Simulation summary

| Formula | Space group | System | measured | Method | Result |
|---|---|---|---|---|---|
| K2ZrWO6 | P4/mmm | at 3 GPa | - | r²SCAN | volume 13.1 Å³ per atom |
| Al4Mo2CaH | I4/mmm | - | - | r²SCAN | magnetic moment 0.00 μB per atom |
| AgSrP | P6_3/mmc | temperature: 300 | - | Boltzmann equation in PET-MAD, on a structure that the potential relaxed and DFT didn't | share of the lattice thermal conductivity that is tunnelling between modes at 300 K by the Boltzmann equation in a learned potential 2 %; share of the heat-carrying phonons' scattering that is by four-phonon collisions at 300 K by the Boltzmann equation in a learned potential 12 %; free path beyond which half of the heat is carried at 300 K by the Boltzmann equation in a learned potential 16.5 nm |
| Al3BN4 | P-43m | - | - | GGA-PBE | bulk modulus 223 GPa |
| Mg2CaSb2 | P-3m1 | (10-11) face, d_slab = 17.7 Å | - | HSE | calculated smallest direct gap 1.643 eV |
| Al3VO12H12 | P1 | - | - | HSE | calculated band gap 3.48 eV |
| TiSi2O6 | I4/mmm | - | - | GGA-PBE | magnetic moment 0.00 μB per atom |
| PtPdSeBr2 | Cm | temperature: 300, bands: hse06, carriers: electrons, doping: 19 | - | phonons at Γ and the response to a field (r²SCAN+rVV10) | static permittivity, as AMSET was given it 10.6; polar phonon's effective energy 10 meV |
| Rh3La2SrSi3 | Pmmn | (001) face | - | r²SCAN+rVV10 | surface energy 0.53 J/m² |
| Cu2O | Pn-3m | -1% biaxial strain in the (001) plane | - | rigid-ion Morse (force field) | energy relative to the unstrained cell -0.199 meV/atom; mean in-plane stress, positive in tension 0.239 GPa |
| U3NiO10 | P-1 | - | - | r²SCAN+U | density 7.70 g/cm³; energy above competing phases -19 meV/atom |
| Al2B3N2P3 | Cm | - | - | LDA | mean distance from Al to its 3 nearest neighbours 2.154 Å |
| LiSr2Mg7P2 | P4/nmm | - | - | r²SCAN | share of sunlight that a flat surface absorbs 28 %; plasmonic quality −ε1/ε2 at 532 nm 1.34; reflectance at 532 nm 68 %; transmittance of daylight through a film 10 nm thick 44 %; contrast of the reflectance between polarisations at 532 nm 9 points; ratio of the second-greatest to the greatest of the three principal plasma energies 1 |
| LiCoTe2 | R-3m | - | - | GGA-PBEsol | lowest optical phonon at the zone centre (negative if imaginary) 108.3 cm⁻¹ |
| ordered Cs0.5K0.5Br | P-3m1 | +1.5% (0001) biaxial strain | - | GGA-PBEsol | static dielectric constant 6.0 |
| CuNiTi2 | P2_1/m | - | - | GGA-PBE | density 6.48 g/cm³; energy above competing phases 48 meV/atom; cohesive energy 4.94 eV/atom; states at Fermi level 1.14 per eV per atom |
| TlCl (thallous chloride) | Cmcm | - | - | an optimally tuned hybrid (PBE-based) | tuned share of exact exchange at short range 35.1 %; spread of the Wannier function that it's tuned on 1.82 Å² |
| AlOCl (aluminum oxide chloride) | I4/m | - | AlOCl (Pmmn): volume 16.71 Å³/atom (diffraction) | r²SCAN | volume 15.7 Å³ per atom |
| Mg3PAs | Pmm2 | +2% biaxial strain in the (001) plane | - | HSE06@PBE | calculated band gap 1.85 eV |
| ordered Ta0.25Nb0.75B | Pmm2 | - | - | r²SCAN | density 9.18 g/cm³; energy above competing phases -1 meV/atom; cohesive energy 7.36 eV/atom; states at Fermi level 0.22 per eV per atom |
| Ga2CdGe2Te2Br2 | P-3m1 | - | - | r²SCAN+D4 | density 5.26 g/cm³; energy above competing phases 3 meV/atom |
| MoWGe | R3m | - | - | r²SCAN | formation energy 0.35 eV per atom |
| Pb3TlRb2F9 | P31m | - | - | HSE | calculated band gap 5.30 eV |
| TlOF (thallium(III) oxyfluoride) | Pmn2_1 | - | - | HSE | volume 15.2 Å³ per atom |